Computed values

r²SCAN gives monoclinic P2 S7 Zn2 in C2, monoclinic an isochoric heat capacity (50 K) of 59 J/(mol K), an isochoric heat capacity (100 K) of 126 J/(mol K), an isochoric heat capacity (200 K) of 201 J/(mol K), an isochoric heat capacity (298 K) of 233 J/(mol K), an isochoric heat capacity (600 K) of 263 J/(mol K) and an isochoric heat capacity (1000 K) of 270 J/(mol K).
GGA-PBEsol gives α-MgH$_{2}$ in P4$_{2}$/mnm, tetragonal a lowest optical phonon at the zone centre (negative if imaginary) of 182.3 cm⁻¹, a heat capacity at constant pressure at 300 K of 36.15 J/(mol K) and an entropy at 298.15 K of 32.70 J/(mol K). As measured, it has a heat capacity of 35.4 J/(mol K) (298.15 K, evaluated compilation) and a standard entropy of 31.1 J/(mol K) (single crystal, 298 K).
r2SCAN, harmonic predicts that cubic Hf3 N4 Sc1 in Pm$\bar{3}$m, cubic (element: Sc) has a ratio of the lowest phonon gap's upper edge to its lower (1 if there is no gap) by r2SCAN of 1.45, a zero-point energy by r2SCAN of 63.0 meV per atom, a vibrational entropy at 298 K by r2SCAN of 161.6 J/(mol K), a mean frequency of Sc's vibrations by r2SCAN of 280 cm⁻¹, a mean force constant of Sc by r2SCAN of 217 N/m and a root-mean-square displacement of Sc along one axis at 0 K by r2SCAN of 0.0378 Å.
PBEsol+DMFT gives tetragonal Al5 Fe1 Hf1 in P4/mmm, tetragonal an electronic heat capacity coefficient γ of 8.008 mJ/(mol K²).
PBEsol+DMFT predicts that Ti3Ru in Fm-3m has an electronic heat capacity coefficient γ of 25.676 mJ/(mol K²).
r²SCAN gives Hf4ZnGaN2 in P-6m2 an energy above hull of 77 meV/atom, a cohesive energy of 6.05 eV/atom, a states at Fermi level of 0.28 per eV per atom, an unenhanced Sommerfeld coefficient of 5.36 mJ/(mol K²), a density of 11.8 g/cm³ and a formation energy with spin-orbit coupling of -1.132 eV/atom.
r2SCAN+rVV10 gives α-ZnCl$_{2}$ a vibrational entropy (50 K) of 17.4 J/(mol K), a vibrational entropy (100 K) of 42.6 J/(mol K), a vibrational entropy (200 K) of 81.3 J/(mol K), a vibrational entropy (298 K) of 108.0 J/(mol K), a vibrational entropy (600 K) of 158.4 J/(mol K) and a vibrational entropy (1000 K) of 195.9 J/(mol K). In the lab, ZnCl2 (I-42d) shows a standard entropy of 111.5 J/(mol K) (α, 298 K).
PBEsol+DMFT gives orthorhombic Br1 O1 Ti1 in Pmmn, orthorhombic an electronic heat capacity coefficient γ of 6.450 mJ/(mol K²).
r²SCAN gives tetragonal Co1 Hf1 Ni2 in P4/mmm, tetragonal an energy above hull of 85 meV/atom, a cohesive energy of 5.43 eV/atom, a states at Fermi level of 0.52 per eV per atom, an unenhanced Sommerfeld coefficient of 4.96 mJ/(mol K²), a density of 11.71 g/cm³ and a formation energy with spin-orbit coupling of -0.337 eV/atom.
r2SCAN+rVV10 predicts that monoclinic Al1 La4 Te3 in P2/c, monoclinic has an energy above hull of 37 meV/atom, a cohesive energy of 4.98 eV/atom, a states at Fermi level of 0.39 per eV per atom, an unenhanced Sommerfeld coefficient of 7.44 mJ/(mol K²), a density of 5.92 g/cm³ and a formation energy with spin-orbit coupling of -1.457 eV/atom.
PBEsol+DMFT gives antiperovskite Ti$_{3}$AlC an electronic heat capacity coefficient γ of 7.635 mJ/(mol K²).
r²SCAN predicts that Sr2ZnNbO6 in R-3 has an energy above hull of 69 meV/atom, a cohesive energy of 5.51 eV/atom, a states at Fermi level of 0.29 per eV per atom, an unenhanced Sommerfeld coefficient of 6.8 mJ/(mol K²) and a density of 5.68 g/cm³.
r2SCAN+rVV10, harmonic, at constant volume predicts that tetragonal Sb2 Ti1 in I4/mcm, tetragonal (element: Sb) has a harmonic heat capacity at 298 K by r2SCAN of 70.8 J/(mol K).
r²SCAN predicts that Ti12TaSn3 in Pmmm has an energy above hull of 24 meV/atom, a cohesive energy of 4.86 eV/atom, a states at Fermi level of 0.98 per eV per atom, an unenhanced Sommerfeld coefficient of 36.8 mJ/(mol K²), a density of 6.42 g/cm³ and a formation energy with spin-orbit coupling of -0.236 eV/atom.
r²SCAN predicts that tetragonal Fe1 Pt12 Y3 in P4/mmm, tetragonal has an energy above hull of 13 meV/atom, a cohesive energy of 6.18 eV/atom, a states at Fermi level of 0.65 per eV per atom, an unenhanced Sommerfeld coefficient of 24.5 mJ/(mol K²), a density of 16.68 g/cm³ and a formation energy with spin-orbit coupling of -0.815 eV/atom.
PBEsol+DMFT predicts that tetragonal C1 Ti1 V1 in P4/nmm, tetragonal (same cell size and shape as TiVN) has an electronic heat capacity coefficient γ of 7.179 mJ/(mol K²).
r²SCAN predicts that keithconnite (Pd$_{20}$Te$_{7}$) has an isochoric heat capacity (50 K) of 332 J/(mol K), an isochoric heat capacity (100 K) of 540 J/(mol K), an isochoric heat capacity (200 K) of 634 J/(mol K), an isochoric heat capacity (298 K) of 656 J/(mol K), an isochoric heat capacity (600 K) of 670 J/(mol K) and an isochoric heat capacity (1000 K) of 672 J/(mol K).
r2SCAN+rVV10 gives MgPTe3 in C2/m a vibrational entropy (50 K) of 36.0 J/(mol K), a vibrational entropy (100 K) of 83.0 J/(mol K), a vibrational entropy (200 K) of 150.0 J/(mol K), a vibrational entropy (298 K) of 194.5 J/(mol K), a vibrational entropy (600 K) of 278.5 J/(mol K) and a vibrational entropy (1000 K) of 341.5 J/(mol K).
PBEsol+DMFT predicts that orthorhombic Nb2 Ta3 W1 in Cmmm, orthorhombic has an electronic heat capacity coefficient γ of 17.340 mJ/(mol K²).
r²SCAN predicts that monoclinic La8 Sn1 Zn2 in C2/m, monoclinic has an energy above hull of 36 meV/atom, a cohesive energy of 3.72 eV/atom, a states at Fermi level of 0.94 per eV per atom, an unenhanced Sommerfeld coefficient of 24.3 mJ/(mol K²), a density of 6.51 g/cm³ and a formation energy with spin-orbit coupling of -0.298 eV/atom.
r²SCAN gives tetragonal Ce1 Pt6 Th1 in P4/mmm, tetragonal an energy above hull of 3 meV/atom, a cohesive energy of 6.58 eV/atom, a states at Fermi level of 0.63 per eV per atom, an unenhanced Sommerfeld coefficient of 12.00 mJ/(mol K²), a density of 17.45 g/cm³ and a formation energy with spin-orbit coupling of -1.037 eV/atom.
r²SCAN predicts that tetragonal Fe2 Pt3 V1 in P4/mmm, tetragonal has an energy above hull of 45 meV/atom, a cohesive energy of 5.61 eV/atom, a states at Fermi level of 0.49 per eV per atom, an unenhanced Sommerfeld coefficient of 6.90 mJ/(mol K²), a density of 14.87 g/cm³ and a formation energy with spin-orbit coupling of -0.427 eV/atom.
r²SCAN gives Au5Zn8 with Cu on 4 of 10 Au sites and Sn on 2 of 16 Zn sites (remark: it fails the test of stability) a volume change on forming from the elements of -2.35 %, a heat of formation of -0.111 eV/atom and an energy above competing phases of 0.058 eV/atom.
r2SCAN+rVV10 predicts that trigonal Bi1 Sb2 Te3 in P$\bar{3}$m1, trigonal has an energy above hull of 7 meV/atom, a cohesive energy of 2.77 eV/atom, a states at Fermi level of 0.015 per eV per atom, an unenhanced Sommerfeld coefficient of 0.18 mJ/(mol K²), a density of 6.95 g/cm³ and a formation energy with spin-orbit coupling of -0.127 eV/atom.
r²SCAN predicts that BaRh2B2N in I4/mmm has an energy above hull of 32 meV/atom, a cohesive energy of 5.77 eV/atom, a states at Fermi level of 0.20 per eV per atom, an unenhanced Sommerfeld coefficient of 2.82 mJ/(mol K²) and a density of 7.89 g/cm³.
r²SCAN gives orthorhombic In2 Mg1 in Cmcm, orthorhombic an energy above hull of 49 meV/atom, a cohesive energy of 2.23 eV/atom, a states at Fermi level of 0.40 per eV per atom, an unenhanced Sommerfeld coefficient of 2.82 mJ/(mol K²) and a density of 5.79 g/cm³.
r²SCAN gives Hf5In4Al in P4/mmm an energy above hull of 14 meV/atom, a cohesive energy of 4.79 eV/atom, a states at Fermi level of 0.56 per eV per atom, an unenhanced Sommerfeld coefficient of 13.2 mJ/(mol K²), a density of 11.01 g/cm³ and a formation energy with spin-orbit coupling of -0.288 eV/atom.
r²SCAN predicts that Ag5Au12Ga2 in C2/m has an energy above hull of 34 meV/atom, a cohesive energy of 3.28 eV/atom, a states at Fermi level of 0.24 per eV per atom, an unenhanced Sommerfeld coefficient of 11.0 mJ/(mol K²), a density of 15.07 g/cm³ and a formation energy with spin-orbit coupling of -0.066 eV/atom.
r2SCAN+rVV10 predicts that triclinic Ba1 Bi3 Sb1 in P$\bar{1}$, triclinic has an energy above hull of 97 meV/atom, a cohesive energy of 2.95 eV/atom, a states at Fermi level of 0.37 per eV per atom, an unenhanced Sommerfeld coefficient of 4.35 mJ/(mol K²), a density of 8.42 g/cm³ and a formation energy with spin-orbit coupling of -0.430 eV/atom.
r²SCAN gives tetragonal Au7 Ca2 Cu1 in P$\bar{4}$m2, tetragonal an energy above hull of 79 meV/atom, a cohesive energy of 3.64 eV/atom, a states at Fermi level of 0.42 per eV per atom, an unenhanced Sommerfeld coefficient of 10.0 mJ/(mol K²), a density of 12.32 g/cm³ and a formation energy with spin-orbit coupling of -0.440 eV/atom.
PBEsol+DMFT predicts that Y2Ni2Zn in Immm has an electronic heat capacity coefficient γ of 8.845 mJ/(mol K²).
r²SCAN predicts that tetragonal Ca1 Ni9 Zn2 in P4/mbm, tetragonal has an energy above hull of 6 meV/atom, a cohesive energy of 4.03 eV/atom, a states at Fermi level of 0.60 per eV per atom, an unenhanced Sommerfeld coefficient of 16.8 mJ/(mol K²) and a density of 7.74 g/cm³.